## ordered Sn$_{0.25}$Ge$_{0.75}$Te in Pmmm
r2SCAN+rVV10 results
bulk modulus: 53 GPa
lab value: Sn0.25Ge0.75Te (alloy, R3m): bulk modulus 34 GPa (resonant ultrasound spectroscopy at room temperature)